DFT results

With DFT (LDA), we obtain for the manganese cobalt iridium silicide Mn3Co2IrSi6 (No. 12) (remark: doubtful: it includes the strain energy of another functional's geometry) an energy of formation of -0.55 eV per atom.
Calculations on the barium magnesium antimonide BaMgSb2 (No. 139) with r²SCAN+rVV10 yield a states at the Fermi level per eV per atom of its element (Ba 5d) of 0.23, a states at the Fermi level per eV per atom of its element (Sb 5s) of 0.007 and a states at the Fermi level per eV per atom of its element (Sb 5p) of 0.20.
With r²SCAN+rVV10, we obtain for the sodium thallium plutonium bromide Na2TlPuBr6 (No. 146) a magnetisation of 0.18 T.
With DFT-r2SCAN, we obtain for CuAgZn2 (P4/mmm) a field gradient Vzz (Zn) of 0.16 ×10²¹ V/m², a field gradient's asymmetry (Zn) of 0.50, a quadrupole coupling size (Zn) of 0.473 MHz and a highest NQR line (Zn) of 0.136 MHz.
With DFT-HSE06, we obtain for the thallium actinium sulfide TlAcS2 (No. 166) a computed least direct gap of 2.84 eV, a computed band gap with spin-orbit coupling of 2.70 eV and a computed least direct gap with spin-orbit coupling of 2.70 eV.
Calculations on As on B's site in cristobalite-type BAsO4 (I-4) with r²SCAN with HSE06 band edges (remark: further charges may be stable) yield a zero phonon line (electron capture at charge +1) of 3.80 eV, a relaxation energy (electron capture at charge +1) of 1.52 eV, a mean phonon energy (electron capture at charge +1) of 78 meV, a classical barrier to nonradiative capture (electron capture at charge +1) of 0.85 eV, an emission peak if radiative (electron capture at charge +1) of 2.28 eV and an emission width at 300 K (electron capture at charge +1) of 0.85 eV.
Calculations on C14H17NO3 (No. 2) with r²SCAN+rVV10 yield a field gradient Vzz (N) of -7.66 ×10²¹ V/m², a field gradient's asymmetry (N) of 0.29, a quadrupole coupling size (N) of 3.79 MHz and a highest NQR line (N) of 3.11 MHz.
Calculations on intermetallic Zr6RhSn2 (No. 189) with DFT-r2SCAN yield a computed band gap of 0.00 eV.
With r²SCAN+rVV10, we obtain for melt-quenched amorphous gallium-germanium-sulfur (20 at.% Ga, 18 at.% Ge and 62 at.% S) (remark: a learned potential made the glass) a density of 3.14 g/cm³.
Calculations on C13H17ClN4O (No. 2) with r²SCAN+rVV10 yield a quadrupole coupling size (Cl) of 6.76 MHz and a highest NQR line (Cl) of 3.66 MHz.
Calculations on zinc hypophosphite (No. 51) with r²SCAN+rVV10 and r²SCAN yield an electron Frohlich coupling of 2.50, an electron polaron binding of 129 meV, an electron polaron mass of 1.1 m_e, a hole Frohlich coupling of 5.13, a hole polaron binding of 273 meV and a hole polaron mass of 12 m_e.
With DFT-r2SCAN, we obtain for the (01-11) face of magnesium niobium oxide Mg3Nb6O11 (No. 164) (outermost layer Mg, subsurface Nb, from the bulk band edges) a surface ionization energy of 2.39 eV.
Calculations on the Sb1 Sc4 Te4(101) surface (No. 12) with r²SCAN+rVV10 yield a work function of 4.06 eV.
Calculations on the copper manganese selenide CuMn5Se8 (No. 216) with DFT-r2SCAN yield a plasma frequency of 2.41 eV, a rms Fermi velocity of 3.55 ×10⁵ m/s, a resistivity times mean free path of 32.8 ×10⁻¹⁶ Ω m² and a spin polarisation of current of 100 %.
With DFT-r2SCAN, we obtain for the As1 Ge1 P1 Zn1(10-11) surface (No. 160) (outermost layer a half layer of Zn, subsurface As) a work function of 4.86 eV.
Calculations on ordered Hf0.5Zr1.5P (No. 107) (in the HfTi3P2 lattice) with DFT-r2SCAN yield a density of states within about 0.2 eV of the Fermi level of 0.430 states/eV per atom, a Drude plasma energy (mean over directions) of 4.947 eV, a Drude plasma energy (in the basal plane) of 5.293 eV, a Drude plasma energy (along c) of 4.170 eV, a resistivity times mean free path, ρλ (mean over directions) of 12.42 10⁻¹⁶ Ω m² and a resistivity times mean free path, ρλ (in the basal plane) of 11.60 10⁻¹⁶ Ω m².
With r²SCAN+rVV10, we obtain for the lithium barium indium antimonide Li4Ba2InSb3 (No. 115) a computed band gap with spin-orbit coupling of 0.00 eV.
Calculations on electrons as charge carriers in nickel palladium sulfide NiPd3S4 (No. 84) with HSE06 + spin-orbit coupling yield a highest power factor over relaxation time (with a coefficient of at least 100 microvolt per K, 600 K) of 12 ×10¹⁰ W/(m K² s) and a highest power factor over relaxation time (with a coefficient of at least 100 microvolt per K, 900 K) of 23 ×10¹⁰ W/(m K² s).
In experiments on Nb2N (phase not stated), the formation enthalpy is -246.9 kJ/mol (298 K). With DFT-r2SCAN, we obtain for diniobium nitride (No. 58) an energy of formation of -1.02 eV per atom.
Calculations on CaPbBi2O6 (R3) with DFT-HSE06 yield a computed band gap of 3.44 eV.
With DFT-r2SCAN, we obtain for KLi2RhF6 (C2/c) an energy above hull of 60 meV/atom, a cohesive energy of 4.08 eV/atom and a density of 3.49 g/cm³.
With r²SCAN+rVV10, we obtain for Ag2HgSiSe3S (Cm) a density of 6.11 g/cm³, an energy above competing phases of 42 meV/atom and a cohesive energy of 3.20 eV/atom.
Calculations on intermetallic ScNbIr2Bi2 (No. 31) with r²SCAN shifted to the HSE06 gap + spin-orbit coupling yield a refractive index at 589 nm (along a) of 5.38, a refractive index at 589 nm (along b) of 5.32 and a refractive index at 589 nm (along c) of 5.39.
With PET-OMat-S+D3(BJ) (machine-learned potential), we obtain for As2 B1 Ga2 Sb1 (No. 44) a lowest optical phonon at the zone centre (negative if imaginary) of 70.05 cm⁻¹, a mean lattice thermal conductivity at 300 K of 28.26 W/(m K) and a mean lattice thermal conductivity at 300 K with a single isotope of each element of 28.95 W/(m K).
As measured, LiNb3O8 (P21/c) has a band gap of 3.89 eV (powder, optical absorption edge). With DFT-HSE06, we obtain for lithium triniobate (No. 14) a computed band gap of 4.64 eV.
With r²SCAN+rVV10, we obtain for the barium neptunium sulfide BaNpS3 (No. 62) a bulk modulus of 65 GPa.
Calculations on the lithium lead protactinium sulfide Li2Pb3PaS6 (No. 12) with DFT-r2SCAN yield a mean Bader basin volume (Li) of 4.3 Å³, a mean Bader basin volume (Pb) of 24.2 Å³, a mean Bader basin volume (Pa) of 20.3 Å³ and a mean Bader basin volume (S) of 31.2 Å³.
Calculations on ordered In0.75Ga0.25N (No. 121) (+1% (001) biaxial strain) with PBEsol on HSE06 bands + spin-orbit coupling (remark: doubtful) yield an electron mobility at 300 K (normal to the strained plane) of 3555 cm²/(V s) and a hole mobility at 300 K (normal to the strained plane) of 62.33 cm²/(V s).
Calculations on the magnesium rhodium boride Mg2Rh2B (No. 71) with DFT-r2SCAN yield a shear modulus of 36 GPa and a Young's modulus of 100 GPa.
Calculations on iron phosphate (No. 61) with r²SCAN+U (remark: without LO-TO splitting) yield a top optical phonon of 1174 cm⁻¹.
With DFT-r2SCAN, we obtain for intermetallic Ni2Cu2Ga (No. 12) an elastic constant (C46) of -16.4 GPa.
Calculations on a neutral missing Cu atom (v_Cu) in copper mercury aluminum sulfide CuHg2AlS4 (No. 82) (Cu-rich regime) with DFT-r2SCAN yield a unrelaxed formation energy of 1.06 eV.